Computed values

Ti2GeSi (P2_1/m, no. 11) was studied in r2SCAN meta-GGA, where its resistivity–mean free path product along the worst axis equals 41.8 ×10⁻¹⁶ Ω m².
Cs2CaH2Cl2 (I4/mmm, no. 139) was studied in PBEsol ΔSCF, scaled to measurement, where its estimated E_abs (Ce³⁺, lowest 4f→5d) equals 2.73 eV.
Li2MgSiS4 (I-4, no. 82) (+1% biaxial strain in the (001) plane) was studied in DFT (PBEsol), where its calculated band gap equals 3.29 eV.
Ca2Ni3IrGe4 (P-4m2, no. 115) was studied in r2SCAN meta-GGA, where its shear modulus G equals 57.5 GPa, its E equals 148 GPa, its Poisson's ratio ν equals 0.29, its ρ equals 7.50 g cm⁻³, its B equals 117 GPa and its A^U equals 0.17.
Within r²SCAN+rVV10, P63/mmc Nb4AlC3(0001) on P21/c Ba3P14(011) is found to have a closest atomic contact across the interface of 2.45 Å and an interface dipole Δ of 0.59 eV.
Within r²SCAN+rVV10, K(110)/MoSi-terminated W5Si3-structured Mo5Si3(110) is found to have an interfacial cleavage energy of 1.19 J/m2, a metal–substrate work of adhesion Wa (not exceeding 2σ_metal) of 0.26 J/m2, a Young–Dupré contact angle of 0 ° and an interface distance d_int of 2.62 Å.
Na2PtO2 (Immm, no. 71) was studied in phonons at Γ and the response to a field (r²SCAN), where its static relative permittivity supplied to AMSET equals 8.1 and its effective polar phonon energy equals 41 meV.
Within r2SCAN meta-GGA, V2WMo2 (C2/m) is found to have a vanadium 3d occupation number per atom of 3.9, a centroid of the occupied V 3d PDOS (EF = 0) of -1.66 eV, a tungsten 5d occupation number per atom of 5.0, a centroid of the occupied W 5d PDOS (EF = 0) of -2.57 eV, a molybdenum 4d occupation number per atom of 5.3 and a centroid of the occupied Mo 4d PDOS (EF = 0) of -2.40 eV.
AgAuTeS3 (P2_1/m, no. 11) was studied in r2SCAN meta-GGA, where its interband ε2 at 0.5 eV equals 0.00, its interband ε2 at 0.75 eV equals 0.02, its interband ε2 at 1 eV equals 2.1, its interband ε2 at 1.25 eV equals 6.1, its interband ε2 at 1.5 eV equals 8.9 and its interband ε2 at 2 eV equals 8.2.
Within r2SCAN meta-GGA, Sr2PtZn3Ge4 (P-4m2, no. 115) is found to have an interband ε2 at 0.5 eV of 72, an interband ε2 at 0.75 eV of 51, an interband ε2 at 1 eV of 42, an interband ε2 at 1.25 eV of 20, an interband ε2 at 1.5 eV of 10 and an interband ε2 at 2 eV of 8.6.
Ag2CuSbS4 (I-42m, no. 121) was studied in HSE06 hybrid DFT, where its calculated direct band gap equals 0.69 eV, its calculated Eg (with SOC) equals 0.68 eV and its calculated minimum vertical band gap in the presence of SOC equals 0.68 eV.
SmAlO3 perovskite (pH: 7) was studied in a Pourbaix diagram (r²SCAN, with tabulated energies of ions and oxides), where its energy above the Pourbaix hull at pH = 7 and E = 1.23 V equals 0.06 eV/atom and its dissolved plus gaseous atom fraction on an O- and H-free basis (pH = 7, E = 1.23 V) equals 50 %.